## LaO4V [I41/a]
HSE results
calculated band gap: 4.79 eV
measured: LaO4V (monoclinic monazite, P21/c): band gap 3.4 eV (powder, 300 K, diffuse reflectance)

## CoFeNiPd [P2/m], (001) biaxial strain, ε = -0.5%
GGA-PBEsol results
longest distance from Ni to its first shell of neighbours: 2.598 Å
strain normal to the (001) plane: 0.291 %

## SSe3Sn2 [Pm], T = 300 K
r2SCAN+rVV10 results
median speed (heat carriers along the worst direction): 1.2 km/s
median lifetime (heat carriers along the worst direction): 73 ps

## three-layer Aurivillius Bi2La2O12Ti3, p-type conduction
HSE06 + spin-orbit coupling results
Seebeck coefficient at 300 K (doping 1e+18 per cm³): 651 μV/K
Seebeck coefficient at 300 K (doping 1e+19 per cm³): 453 μV/K
Seebeck coefficient at 300 K (doping 1e+20 per cm³): 263 μV/K
Seebeck coefficient at 300 K (doping 1e+21 per cm³): 126 μV/K

## Ag2Ga2Mg3 [Immm]
r²SCAN results
states at the Fermi level per eV per atom of its element (Ag 4d): 0.036
states at the Fermi level per eV per atom of its element (Ga 4s): 0.063
states at the Fermi level per eV per atom of its element (Ga 4p): 0.45

## NbSnTa3 [C2/c]
r²SCAN results
plasma frequency: 2.63 eV
rms Fermi velocity: 2.52 ×10⁵ m/s
resistivity times mean free path: 19.5 ×10⁻¹⁶ Ω m²
lowest plasma frequency: 2.28 eV
highest plasma frequency: 2.91 eV
resistivity times mean free path along best axis: 15.8 ×10⁻¹⁶ Ω m²

## Si-III, uniaxial strain ε = -1.5% along [001]
GFN1-xTB (tight binding) results
lowest optical phonon at the zone centre (negative if imaginary): 139.4 cm⁻¹

## ZrSHCl [R3m], -1.2% uniaxial strain along [1-100]
rVV10 results
lowest optical phonon at the zone centre (negative if imaginary): 175.2 cm⁻¹

## As2Li4Y [R-3m], start: r²SCAN
G0W0@r2SCAN results
quasiparticle weight Z at the Fermi level by G0W0 from r2SCAN: 0.68
narrowing of the bands at the Fermi level by G0W0 from r2SCAN: 1 %
occupied bandwidth by G0W0 from r2SCAN: 0.84 eV

## HNSr2 [R-3m], Cu_i (q = 0) center, relative to the pure elements, supercell of 28 atoms
r2SCAN+rVV10 results
formation energy: 2.86 eV

## Ir2RuSc8 [C2/m]
r²SCAN results
remark: metallic, and in good metals electrons carry most of the heat
bulk over shear modulus: 4.22
longitudinal sound speed: 4.43 km/s
transverse sound speed: 1.88 km/s
mean sound speed: 2.13 km/s
Debye temperature: 232 K
minimum lattice thermal conductivity: 0.61 W/(m K)

## AlAu2Zr [P63/mmc], (0001) biaxial strain, ε = -2.4%
HSE results
calculated band gap: 0.00 eV

## PbSi7 [R3]
r²SCAN results
density: 4.168 g/cm³
mean distance to the nearest neighbour: 2.383 Å
lattice constant a: 9.777 Å
lattice constant c: 5.831 Å
mean distance from the Pb site to its 5 nearest neighbours: 2.767 Å

## N2PRb [C2/c]
r²SCAN results
hole mass (along c): 0.80 m_e
hole mass (normal to the bc plane): 5.5 m_e

## Zn-In-Ga-O glass (cation ratio Zn:In:Ga = 43:30:27)
r2SCAN+rVV10 results
remark: a learned potential made the glass
harmonic heat capacity (500 K): 0.507 J/(g K)
harmonic heat capacity (600 K): 0.522 J/(g K)

## AsB4PSb2 [Pmm2], under 2 GPa
r²SCAN results
calculated band gap: 0.34 eV